Simulation summary

We ran DFT (PBEsol) on CuSe (P6$_{3}$mc) and found that its line resistivity at 8 nm linewidth and 300 K (square cross-section) is 34.5 μΩ-cm.
When IrCuGa$_{2}$ (P4/mmm) is calculated with r2SCAN+SOC, the near-Fermi-level density of states (DOS, window half-width ≈ 0.2 eV) is 0.346 states/eV per atom and the mean Fermi speed is 4.661 10⁵ m/s.
When Ta$_{2}$Be$_{2}$B$_{2}$H (P$\bar{6}$m2) is calculated with r2SCAN meta-GGA, the bulk modulus B is 245 GPa.
We ran r2SCAN meta-GGA on Na$_{4}$NiO$_{4}$ (Cmcm) and found that its maximum local moment m$_{max}$ is 2.03 Bohr magnetons, its μ_0M_s is 0.00 T and its energy gain of the FM state over the most stable alternative spin configuration is -18 meV per magnetic atom.
When PtAgCu$_{2}$ (I$\bar{4}$m2) is calculated with DFT (PBEsol), the near-Fermi-level density of states (DOS, window half-width ≈ 0.2 eV) is 0.352 states/eV per atom, the mean Fermi speed is 7.433 10⁵ m/s, the Voigt–Reuss–Hill shear modulus is 37.62 GPa, the Hill-averaged Young's modulus is 105.5 GPa, the stiffness matrix element C11 is 196.1 GPa and the stiffness matrix element C12 is 178.4 GPa.
When Cs$_{3}$CuZn$_{2}$As$_{3}$ (P$\bar{6}$2m) (no spin) is calculated with r2SCAN+rVV10, the ρ is 5.14 g/cm³, the cohesive energy is 2.58 eV per atom and the DOS at E$_{F}$ is 0.205 per eV per atom.
When ordered Mg$_{0.5}$Zn$_{0.5}$O (P$\bar{6}$m2) (-2% biaxial strain in the (0001) plane) is calculated with HSE06@PBE, the calculated electronic band gap is 3.21 eV. Experiment gives Mg0.5Zn0.5O (alloy, P63mc) a band gap of 4.5 eV (film).
When KBi$_{2}$O$_{3}$Cl (P6mm) is calculated with r2SCAN+rVV10, the ρ is 4.92 g/cm³, the energy above the lowest-energy combination of other phases is 145 meV atom⁻¹ and the cohesive energy is 3.71 eV per atom.
We ran r2SCAN meta-GGA on W$_{3}$Be$_{2}$B$_{2}$ (Immm) and found that its ρ is 13.85 g/cm³, its energy above the lowest-energy combination of other phases is 51 meV atom⁻¹, its cohesive energy is 6.58 eV per atom and its DOS at E$_{F}$ is 0.26 per eV per atom.
When trirutile-type MgTa$_{2}$O$_{6}$ is calculated with HSE06@PBE, the calculated electronic band gap is 4.80 eV. Measurements on it find a band gap of 4.28 eV (absorption edge in optical transmission).
When CaCN$_{2}$ (R$\bar{3}$m) is calculated with PET-OMat-S (machine-learned potential), the average lattice thermal conductivity at 300 K is 12.79 W/m-K, the lattice thermal conductivity perpendicular to the c axis at 300 K is 12.57 W/m-K, the lattice thermal conductivity κ$_{L}$ along c at 300 K is 13.24 W/m-K and the mean phonon thermal conductivity κ$_{ph}$ at 300 K, excluding phonon-isotope scattering is 12.97 W/m-K.
When CdMgSSe (P3m1) is calculated with DFT-LDA, the calculated direct band gap is 1.486 eV.
We ran PET-OMat-S (machine-learned potential) on AlB$_{2}$N$_{2}$P (P3m1) (+0.75% biaxial strain in the (0001) plane) and found that its E(ε) − E(0) is 1.499 meV atom⁻¹ and its average in-plane stress (tensile positive) is 3.296 GPa.
We ran r2SCAN+rVV10 on KH$_{3}$PO$_{4}$Cl (P2$_{1}$) and found that its total magnetic moment per atom is 0.00 μB per atom.
When MoGeSi (Pnma) is calculated with r2SCAN meta-GGA, the V/N is 14.9 Å^3/atom.
When LuAlSi (P-6m2) is calculated with r2SCAN meta-GGA, the ΔH$_{f}$ is -0.54 eV per atom.
When PbV$_{2}$O$_{6}$ (P$\bar{3}$1m) is calculated with r2SCAN meta-GGA (remark: or more), the effective electron mass m$_{n}$* in the direction of largest mass is 50 m_e.
When Bi$_{2}$MgI$_{2}$ (R$\bar{3}$m) is calculated with r2SCAN+rVV10, the total magnetic moment per atom is 0.00 μB per atom.
We ran r2SCAN meta-GGA on Ga$_{3}$AsS$_{3}$ (Pmn2$_{1}$) and found that its ΔH$_{f}$ is -0.69 eV per atom.
When MnFeCoNi (P4mm) is calculated with r2SCAN meta-GGA, the ρ is 7.95 g/cm³, the cohesive energy is 4.51 eV per atom and the DOS at E$_{F}$ is 0.603 per eV per atom.
When cubic BAs (F$\bar{4}$3m) (at 12 GPa) is calculated with r2SCAN meta-GGA, the V/N is 12.7 Å^3/atom. In the lab, BAs (F-43m) at ambient pressure shows a volume of 13.63 Å³/atom (diffraction).
When Sc$_{4}$Re$_{5}$Al$_{3}$ (P$\bar{6}$m2) is calculated with PBEsol, Reuss's bound at 300 K, the PBEsol Reuss bulk modulus K$_{R}$ at 300 K is 155.1 GPa.
We ran DFT (PBE) on ZrGa$_{2}$ (Cmmm) and found that its ρ is 7.07 g/cm³, its energy above the lowest-energy combination of other phases is -8 meV atom⁻¹, its cohesive energy is 4.38 eV per atom and its DOS at E$_{F}$ is 0.35 per eV per atom.
When LaS (P6$_{3}$/mmc) is calculated with r2SCAN meta-GGA, the ρ is 5.41 g/cm³, the energy above the lowest-energy combination of other phases is 193 meV atom⁻¹, the cohesive energy is 5.69 eV per atom and the DOS at E$_{F}$ is 0.56 per eV per atom. Measurements on LaS (Fm-3m) find a density of 5.75 g/cm³ (293 K) and a cohesive energy of 281 kcal/mol, or 6.093 eV per atom (298 K).
When hcp Re (P6$_{3}$/mmc) (-3% biaxial strain in the (10-10) plane) is calculated with PET-MAD-S 1.6 (machine-learned potential) (remark: without LO-TO splitting), the highest-frequency Γ mode without LO–TO splitting is 150 1/cm.
We ran r2SCAN meta-GGA on MgCuAl (P$\bar{6}$2m) and found that its ΔH$_{f}$ is -0.14 eV per atom.
We ran r2SCAN+rVV10 on rhombohedral LiTi$_{2}$(PO$_{4}$)$_{3}$ and found that its total magnetic moment per atom is 0.00 μB per atom.
We ran r2SCAN meta-GGA on ScPdAl (Pnma) and found that its ρ is 5.62 g/cm³, its cohesive energy is 4.80 eV per atom and its DOS at E$_{F}$ is 0.45 per eV per atom.
We ran r2SCAN meta-GGA on NiTe (R3m) and found that its total magnetic moment per atom is 0.00 μB per atom.
We ran DFT (PBEsol) on Ag$_{2}$CuIn (I$\bar{4}$m2) and found that its electrical resistivity at 300 K is 5.4 μΩ-cm.
We ran r2SCAN+U on Cs$_{2}$TaVBr$_{6}$ (P$\bar{3}$m1) and found that its maximum local moment m$_{max}$ is 2.45 Bohr magnetons and its μ_0M_s is 0.00 T.
When a 2D slab of NbSnS$_{4}$ (P2/m) (4 layers) is calculated with r2SCAN+D3(BJ), the cleavage energy is 0.38 J m⁻².